Compound & Symmetry & Case & Functional & Remark & Result & experiment \\
\hline
KI & Fm$\bar{3}$m & - & revTPSS & - & rigidity modulus μ of the isotropic aggregate 5.64 GPa; aggregate Young's modulus 14.3 GPa; orientation-averaged Poisson's ratio 0.266; stiffness matrix element C11 24.3 GPa; stiffness matrix element C12 3.1 GPa; stiffness matrix element C13 3.1 GPa & shear modulus = 6.21 GPa, Young's modulus = 15.34 GPa (NaCl structure, polycrystal, 298 K, Voigt-Reuss-Hill average of single-crystal constants, from single-crystal elastic constants), Poisson's ratio = 0.3, C11 = 27.1 GPa (cubic, single crystal, 300 K), C12 = 4.26 GPa (rock salt, single crystal) \\
SrCa6Mg & Amm2 & - & DFT-r2SCAN & - & Mg magnetic moment 0.16 μB & - \\
Cu3CS4 & I-42m & +0.5% uniaxial strain along [001] & DFT-PBEsol & - & atomic volume 15 Å^3/atom & - \\
Hf$_{2}$Ge & I4/mcm & +1.5% uniaxial deformation along [100] & DFT-r2SCAN & - & cell parameter along the c axis 5.262 angstrom; theoretical density 12.29 g/cm3; average nearest-neighbour interatomic distance 2.763 angstrom; minimum distance from Hf to its nearest neighbors 2.829 angstrom; longest Hf bond length in the first coordination shell 3.582 angstrom; strain averaged over the two transverse directions -0.326 % & unstrained Hf2Ge (I4/mcm): a = 6.596, c = 5.291 Å (polycrystal, X-ray powder diffraction) \\
CuAu$_{2}$AsSe$_{4}$ & I$\bar{4}$ & - & DFT-HSE06 & - & calculated E$_{g}$ 0.0 eV & - \\
Pd2Si & Pnma & (001) surface, ending in Pd over Si & DFT-r2SCAN & - & outward displacement of the outermost Pd atoms relative to the slab centre -0.14 angstrom & - \\
Na$_{3}$MnBr$_{6}$ & C2/c & - & r²SCAN+U+rVV10 & - & average partial charge on sodium by Bader partitioning 0.87 e; average partial charge on manganese by Bader partitioning 1.44 e; average partial charge on bromine by Bader partitioning -0.68 e & - \\
skutterudite Co2Ge3S3 & R-3 & (01-12) surface, ending in Ge2S2 over Co2GeS, from the bulk band edges & DFT-r2SCAN & - & surface electron affinity (EA) 4.1 eV & - \\
ZrIrSb & F-43m & - & DFT-HSE06 & - & calculated direct band gap 2.45 eV & smallest direct gap = 1.9 eV (powder, diffuse reflectance) \\
ScZrTe$_{4}$ & P2/m & - & r²SCAN+rVV10 & - & C$_{46}$ -3.9 GPa & - \\
SrMg$_{3}$In$_{2}$ & C2/m & - & DFT-r2SCAN & - & bulk elastic modulus 37 GPa & - \\
Ga4SnSe7 & Pc & - & r²SCAN+rVV10 & - & C$_{44}$ 16.9 GPa; C$_{55}$ 11.0 GPa; C$_{66}$ 14.8 GPa; C$_{15}$ -0.2 GPa; C$_{25}$ -0.5 GPa; C$_{35}$ -4.1 GPa & - \\
AgSe$_{2}$O$_{5}$ & C2/c & - & r²SCAN+rVV10 & - & magnetization M 0.0 Bohr magnetons per atom & - \\
Rb$_{2}$NpS$_{3}$ & C2/m & - & r²SCAN+rVV10 & - & effective mass of electrons 16.00 m0 & - \\
BaGa$_{3}$SbO$_{5}$ & P1 & - & DFT-r2SCAN & - & atomic volume 16 Å^3/atom & - \\
CaMgIn & P6$_{3}$/mmc & - & DFT-r2SCAN & - & absorptive part of the interband relative permittivity at 3 eV 13; absorptive part of the interband relative permittivity at 5 eV 3.8 & - \\
MnP-type RhGe & - & - & DFT-r2SCAN & - & Rh 4d electron count per atom (filled states) 8.4; centroid of the occupied Rh 4d PDOS (E$_{F}$ = 0) -2.71 eV; Ge 4s electron count per atom (filled states) 1.4; centroid of the occupied Ge 4s PDOS (E$_{F}$ = 0) -8.99 eV; Ge 4p electron count per atom (filled states) 2.6; centroid of the occupied Ge 4p PDOS (E$_{F}$ = 0) -3.74 eV & - \\
Ta$_{5}$Ru & C2/m & -3% uniaxial deformation along [010] & PET-OMat-S (machine-learned potential) & without LO-TO splitting & maximum zone-center phonon frequency (no LO-TO splitting) 191 1/cm & - \\
Mg$_{2}$SSe & P$\bar{4}$m2 & (100) plane strained biaxially by +0.5% & M05 & - & calculated minimum direct band gap 5.257 eV & - \\
ZrPt2Ag & P4/mmm & - & DFT-r2SCAN & - & average Bader volume per Zr atom 12.2 Å^3; average Bader volume per Pt atom 20.6 Å^3; average Bader volume per Ag atom 15.6 Å^3 & - \\
LaIr4In6 & I-42m & - & DFT-r2SCAN & - & absorptive part of the interband relative permittivity at 0.5 eV 91; absorptive part of the interband relative permittivity at 0.75 eV 43; absorptive part of the interband relative permittivity at 1 eV 25; absorptive part of the interband relative permittivity at 1.25 eV 22; absorptive part of the interband relative permittivity at 1.5 eV 20; absorptive part of the interband relative permittivity at 2 eV 15 & - \\
C$_{13}$H$_{10}$Cl$_{2}$N$_{2}$O & P$\bar{1}$ & - & r²SCAN+rVV10 & - & distance to the convex hull 327 meV per atom; E$_{coh}$ 5.04 eV/atom; theoretical density 1.59 g/cm3 & - \\
ZrOsIrAl & F$\bar{4}$3m & - & DFT-PBEsol & - & calculated minimum direct band gap 0.400 eV & - \\
TlInGe$_{2}$Br$_{8}$ & P$\bar{1}$ & - & r²SCAN+rVV10 & - & main component V$_{zz}$ of the EFG tensor at Ge -11.5 ×10²¹ V/m²; asymmetry parameter η of the Ge EFG tensor 0.26; magnitude of the Ge quadrupole coupling constant 54.6 MHz; frequency of the uppermost Ge NQR line 9.05 MHz & - \\
pyrochlore Cd$_{2}$Ru$_{2}$O$_{7}$ & - & - & DFT-r2SCAN & - & maximum local spin magnetic moment μ$_{spin}$ within a sphere 1.34 μB; energy of the lowest competing magnetic order relative to the lowest altermagnetic order -12 meV per magnetic atom & - \\
(100)-oriented antiperovskite Sr$_{3}$GeO surface & Pnma & - & r²SCAN+rVV10 & - & surface IP 1.9 eV & - \\
FrClF3 & I4/mmm & - & r²SCAN with spin–orbit coupling & - & r2SCAN E$_{g}$ w/ SOC 3.42 eV & - \\
InGeSe$_{3}$ & R$\bar{3}$ & - & DFT-r2SCAN & - & magnetization M 0.0 Bohr magnetons per atom & - \\
Rb$_{2}$MnHf$_{2}$Se$_{6}$ & C2/m & - & r²SCAN+rVV10 & - & occupied Se 4p band center relative to the valence band maximum -2.50 eV & - \\
(001)-oriented Ti$_{2}$NbGe$_{6}$ surface & C222 & 13.5 Å thick film & r²SCAN+D3(BJ) & - & workfunction 4.1 eV & - \\
TiPdAg$_{2}$ & Pmmn & - & EAM (force field) & - & lowest ω$_{opt}$(Γ) (< 0 if imaginary) 68.26 1/cm & - \\
(011)-oriented NaGe$_{3}$P$_{3}$ surface & Pmc2$_{1}$ & outermost layer Na, subsurface P, from the bulk band edges & DFT-r2SCAN & - & surface electron affinity (EA) 3.2 eV & - \\